Simulation summary

Crystal & Symmetry & Functional & Result & observed \\
\hline
CuGaCl$_4$ & P-42c & DFT-HSE06 & theoretical least direct gap 3.69 eV & - \\
BaCuF4 & R-3 & DFT-r2SCAN & theoretical least direct gap 1.61 eV & - \\
olivine-type calcium thiosilicate & - & DFT-r2SCAN & theoretical least direct gap 3.54 eV & - \\
Li3UO4 & I4/mmm & DFT-HSE06 & theoretical least direct gap 3.66 eV; density 6.44 g/cm³ & - \\
CuC$_6$N$_4$H$_8$ & Fdd2 & DFT-HSE06 & theoretical least direct gap 4.28 eV & - \\
KMnP & P4/nmm & DFT-HSE06 & theoretical least direct gap 2.05 eV & - \\
ScInF6 & Fm-3m & r²SCAN0 & theoretical least direct gap 9.79 eV; density 3.39 g/cm³; energy above competing phases 2 meV/atom & - \\
RbY$_2$CuSe$_4$ & Cmcm & DFT-HSE06 & theoretical least direct gap 1.93 eV & - \\
KSeF5 & I4mm & PBE0 & theoretical least direct gap 7.69 eV; density 1.94 g/cm³; energy above competing phases 39 meV/atom & - \\
thallium indium disulfide (TlInS$_2$) & P6$_3$/mmc & DFT-HSE06 & theoretical least direct gap 1.96 eV & TlInS2 (layered, C2/c): smallest direct gap = 2.58 eV (10 K, absorption and reflection spectroscopy) \\
KMg$_2$AlTe$_4$ & P3$_1$21 & HSEsol & theoretical least direct gap 3.01 eV; theoretical band gap with spin-orbit coupling 2.77 eV; density 3.82 g/cm³; energy above competing phases 38 meV/atom & - \\
Cu$_2$BeS$_2$ & I-42d & DFT-HSE06 & theoretical least direct gap 0.96 eV; density 4.59 g/cm³; energy above competing phases 58 meV/atom & - \\
cubic BaF2 & Fm-3m & PBE0 & theoretical least direct gap 9.62 eV; density 4.88 g/cm³ & smallest direct gap = 11.0 eV (fluorite, single crystal, Γ15-Γ1 interband transition, above exciton peak, reflection spectra), density = 4.89 g/cm³ (fluorite, single crystal) \\
Zn$_3$Ge$_2$Te$_5$ & R3m & DFT-HSE06 & theoretical least direct gap 1.60 eV & - \\
O3-lithium iron(III) oxide & - & DFT-r2SCAN & theoretical least direct gap 1.35 eV & - \\
CsCuMgSe$_2$ & I-4m2 & DFT-HSE06 & theoretical least direct gap 2.62 eV; density 4.69 g/cm³ & - \\